DFT results

compound & space group & case & measured & method & V/N [Å³ per atom] \\
\hline
Ag$_7$MgAu$_8$F$_{32}$ & I422, tetragonal & - & - & PBE0 & 15 \\
YCo$_2$B$_2$ & Fddd, orthorhombic & - & YCo2B2 (I4/mmm): volume 11.84 Å³/atom (diffraction) & r2SCAN & 12 \\
hexagonal ditantalum nitride & P$\bar{3}$1m, trigonal & uniaxial strain ε = -2.4% along [1$\bar{1}$00] & - & PET-MAD-S 1.6 (machine-learned potential) & 13 \\
SrSiAs$_2$ & I$\bar{4}$2d, tetragonal & - & - & r2SCAN & 25 \\
Y$_2$SnSb & Cmcm, orthorhombic & - & - & r2SCAN+rVV10 & 28 \\
Ba$_2$MgF$_6$ & I4/mmm, tetragonal & (001) plane strained biaxially by +0.75% & - & PET-MAD-S 1.6+D3(BJ) (machine-learned potential) & 15 \\
Er$_2$Ni$_{21}$B$_6$ & Fm$\bar{3}$m, cubic & - & - & r2SCAN & 10 \\
Ge$_5$SSe$_2$Te$_2$ & R$\bar{3}$m, rhombohedral & at 2 GPa & - & PBEsol & 22 \\
Ca4Co3Ir3Pb2 & R-3m & +3% biaxial strain in the (0001) plane & - & SevenNet-0 (machine-learned potential) & 20 \\
calcium scandate & P2$_1$/m, monoclinic & - & CaSc2O4 (Pnma): volume 11.80 Å³/atom (diffraction) & rigid-ion Morse (force field) & 13 \\
LaY3Ag4O4 & I4mm & -1% biaxial strain in the (100) plane & - & r2SCAN & 19 \\
MgCd$_2$Zn$_2$O$_5$ & C2, monoclinic & - & - & r2SCAN & 14 \\